At the DFT-r2SCAN level, KGa(SO4)2 (C2/m) shows an electron self-trapping energy of 1.08 eV and a self-trapped electron level depth of 3.20 eV.

At the DFT-r2SCAN level, YCa3 (P4/nmm, tetragonal) shows a DOS within ~0.2 eV of EF of 1.272 states/eV per atom.

According to r²SCAN shifted to the HSE06 gap + spin-orbit coupling, Bi2S3O12 (C2/c, monoclinic) has a n (λ = 589 nm, E at 21° to c) of 1.82, a refractive index for 589 nm light polarised parallel to the b-axis of 1.82 and a refractive index for 589 nm light polarised at an angle of 14° to the a-axis of 1.84.

At the DFT-r2SCAN level, Mg2Zn2SiN4 (Pbca) shows a ΔEf of -0.68 eV atom⁻¹.

As measured, C8H5NiS3Se2 (P21) has a volume of 14.97 Å³/atom (293 K, diffraction). At the r²SCAN+rVV10 level, C8H5NiS3Se2 (P2_1, monoclinic) shows a volume of 14.4 Å3/atom.

According to DFT-r2SCAN, D019 Mg3Y has an average Bader volume of Y of 23.1 Å³ and an average Bader volume of Mg of 25.7 Å³.

At the DFT-r2SCAN level, AlZn2Sc (Amm2, orthorhombic) shows a plasma frequency ωp of 4.78 eV, a root-mean-square Fermi velocity of 5.31 ×10⁵ m/s, a ρλ of 12.8 ×10⁻¹⁶ Ω m², a minimum plasma frequency of 4.65 eV, a largest principal value of ωp of 4.86 eV and a ρλ along the most favorable axis of 11.6 ×10⁻¹⁶ Ω m².

According to r²SCAN + spin-orbit coupling, C6H6KNaO7 (P-1, triclinic) has a valence-band spin splitting of 0.00 meV, a k-linear spin-splitting coefficient of the valence band of 0.00 eV Å, a CB spin splitting of 0.00 meV and a SOC-induced spin-splitting parameter α (conduction band) of 0.00 eV Å.

According to DFT-r2SCAN, Cu2ScYO4 (P-3m1, trigonal) has a ΔEf of -2.56 eV atom⁻¹.

At the DFT-r2SCAN level, shandite SnInCo3S2 shows a net spin moment of 0.00 Bohr magnetons per atom.

According to r²SCAN+rVV10 with HSE06 band edges, an arsenic-on-zinc antisite in leiteite ZnAs2O4 (remark: further charges may be stable) has a number of unpaired spins in charge state +1 of 0.00, a number of unpaired spins in charge state 0 of 1 and a number of unpaired spins in charge state -1 of 0.00.

At the DFT-r2SCAN level, Nb2Hf2C3 (C2/m, monoclinic) shows an average Bader volume of Hf of 12.6 Å³, an average Bader volume of Nb of 15.2 Å³ and an average Bader volume of C of 12.8 Å³.

According to PET-MAD-S 1.6 (machine-learned potential), As substituting for Sb in Au3Sb2 (Ibam) (1 in 12) has a substitutional energy of 0.37 eV.

According to DFT-HSE06, the hydrogen interstitial complexed with substitutional arsenic in diamond (C) (remark: As_C–H_i(+2) is lower with its parts further apart) has an Eb ((As_C–H_i)•• from As_C• + H_i•, isolated defects minus complex) of -1.16 eV.

According to SevenNet-l3i5 (machine-learned potential), GeTe2 (P-3m1, trigonal) has a volume of 27.9 Å3/atom.

According to r²SCAN+rVV10, the face-centered cubic Pt(100)/trigonal SrZn2P2(10-11) interface, fit 3 (remark: this method failed a lab check: work of separation) has a separation work of 2.38 J m-2.